Simulation summary

Calculations on WZrS2Se2 in P3m1 (+0.8% biaxial strain in the (0001) plane) with r2SCAN+rVV10 (remark: without LO-TO splitting) yield a highest Γ-point phonon frequency of 386 cm⁻¹.
Calculations on tetragonal YPtAuAg in I-4m2 (-0.5% uniaxial strain parallel to [001]) with DFT (PBEsol) (remark: without LO-TO splitting) yield a highest Γ-point phonon frequency of 193 cm⁻¹.
Calculations on monoclinic Y5InN6 in P2/m (+2.4% isotropic strain within the (010) plane) with hybrid DFT (HSE06) (remark: without LO-TO splitting) yield a highest Γ-point phonon frequency of 570 cm⁻¹.
With hybrid DFT (HSE06), we obtain for SrPtSn2Si in I4mm (remark: without LO-TO splitting) a highest Γ-point phonon frequency of 358 cm⁻¹.
With MACE-MPA-0 (machine-learned potential), we obtain for tetragonal Zn3BN3 in P4/mmm (remark: without LO-TO splitting) a highest Γ-point phonon frequency of 1712 cm⁻¹.
Calculations on CsLiGeF6 in P312 (+1.5% biaxial strain in the (0001) plane) with DFT (PBEsol) (remark: without LO-TO splitting) yield a highest Γ-point phonon frequency of 580 cm⁻¹.
With DFT (r2SCAN), we obtain for cubic Rb2GeF6 (remark: without LO-TO splitting) a highest Γ-point phonon frequency of 603 cm⁻¹.
Calculations on rhombohedral InAl2CNO in R-3m with DFT (PBEsol) (remark: without LO-TO splitting) yield a highest Γ-point phonon frequency of 683 cm⁻¹.
Calculations on tetragonal NaS2 in I-42d with DFT (r2SCAN) (remark: without LO-TO splitting) yield a highest Γ-point phonon frequency of 472 cm⁻¹. Experiment gives NaS2 (I-42d) a highest zone-centre phonon of 482 cm⁻¹ (powder, Raman).
Calculations on monoclinic SrCeI4 in C2/c with r2SCAN+U (remark: without LO-TO splitting) yield a highest Γ-point phonon frequency of 133 cm⁻¹.
With DFT (r2SCAN), we obtain for corundum-type Lu2S3 (remark: without LO-TO splitting) a highest Γ-point phonon frequency of 341 cm⁻¹. Measurements on Lu2S3 (R-3c) find a highest zone-centre phonon of 312 cm⁻¹ (doped, highest Raman peak).
With vdW-DF-cx, we obtain for cubic NbC (remark: without LO-TO splitting) a highest Γ-point phonon frequency of 539 cm⁻¹. When it is measured, the zone-centre TO phonon is 17 THz (zone-centre optical mode, TO and LO not distinguished).
With DFT (r2SCAN), we obtain for trigonal LiRuF6 in P312 (+2% isotropic strain within the (11-20) plane) (remark: without LO-TO splitting) a highest Γ-point phonon frequency of 650 cm⁻¹.
With DFT (r2SCAN), we obtain for tetragonal SrZrO3 in P4mm (remark: without LO-TO splitting) a highest Γ-point phonon frequency of 562 cm⁻¹.
Calculations on Ba4N2HCl in R-3m with hybrid DFT (HSE06) (remark: without LO-TO splitting) yield a highest Γ-point phonon frequency of 734 cm⁻¹.
Calculations on Ti3Ni4 in I4/mmm with DFT (PBEsol) (remark: without LO-TO splitting) yield a highest Γ-point phonon frequency of 261 cm⁻¹.
Calculations on rhombohedral CdIn4P4Se in R3m (+3.6% [1-100]/[11-20] shear strain) with DFT (r2SCAN) (remark: without LO-TO splitting) yield a highest Γ-point phonon frequency of 327 cm⁻¹.
Calculations on cubic TiAgCu4 in F-43m with DFT (r2SCAN) (remark: without LO-TO splitting) yield a highest Γ-point phonon frequency of 357 cm⁻¹.
Calculations on hexagonal ordered ZrSb0.5P0.5 in P63/mmc with DFT (r2SCAN) (remark: without LO-TO splitting) yield a highest Γ-point phonon frequency of 369 cm⁻¹.
Calculations on orthorhombic Sn5Cd2Se3Te4 in Imm2 with PET-OMAD-S (machine-learned potential) (remark: without LO-TO splitting) yield a highest Γ-point phonon frequency of 137 cm⁻¹.
With DFT (PBEsol), we obtain for tetragonal Mo8Al3B in P422 (remark: without LO-TO splitting) a highest Γ-point phonon frequency of 554 cm⁻¹.
Calculations on Mg30NiCoO32 in P4/mmm with r2SCAN+U (remark: without LO-TO splitting) yield a highest Γ-point phonon frequency of 631 cm⁻¹.
With r2SCAN+rVV10, we obtain for orthorhombic SiTe2 in Ibam (remark: without LO-TO splitting) a highest Γ-point phonon frequency of 411 cm⁻¹.
Calculations on tetragonal ScHfGa6 in P4/mmm with PET-OMat-S (machine-learned potential) (remark: without LO-TO splitting) yield a highest Γ-point phonon frequency of 231 cm⁻¹.
With r2SCAN+D3, we obtain for Ruddlesden-Popper Sr2TiO4 (remark: without LO-TO splitting) a highest Γ-point phonon frequency of 571 cm⁻¹. Measurements on it find a highest zone-centre phonon of 578 cm⁻¹ (powder, Raman).
Calculations on tetragonal ordered Cs0.5Rb0.5AgS in P4mm with DFT (r2SCAN) (remark: without LO-TO splitting) yield a highest Γ-point phonon frequency of 213 cm⁻¹.
Calculations on rhombohedral ordered Cd0.25Zn0.75Se0.75Te0.25 in R3m with HISS (remark: without LO-TO splitting) yield a highest Γ-point phonon frequency of 202 cm⁻¹.
Calculations on trigonal Ge2As2Te5 in P-3m1 (-0.8% isotropic strain within the (10-10) plane) with r2SCAN+rVV10 (remark: without LO-TO splitting) yield a highest Γ-point phonon frequency of 195 cm⁻¹.
Calculations on monoclinic YAg(CO3)2 in C2/c with DFT (r2SCAN) (remark: without LO-TO splitting) yield a highest Γ-point phonon frequency of 1560 cm⁻¹.
Calculations on tetragonal Ba2HfO2S2 in I4/mmm with DFT (r2SCAN) (remark: without LO-TO splitting) yield a highest Γ-point phonon frequency of 367 cm⁻¹.
With DFT (r2SCAN), we obtain for SrZn3(CO3)4 in R32 (remark: has imaginary modes; without LO-TO splitting) a highest Γ-point phonon frequency of 1506 cm⁻¹.
Calculations on tetragonal AgCd2AlS4 in I-42m with DFT (r2SCAN) (remark: without LO-TO splitting) yield a highest Γ-point phonon frequency of 428 cm⁻¹.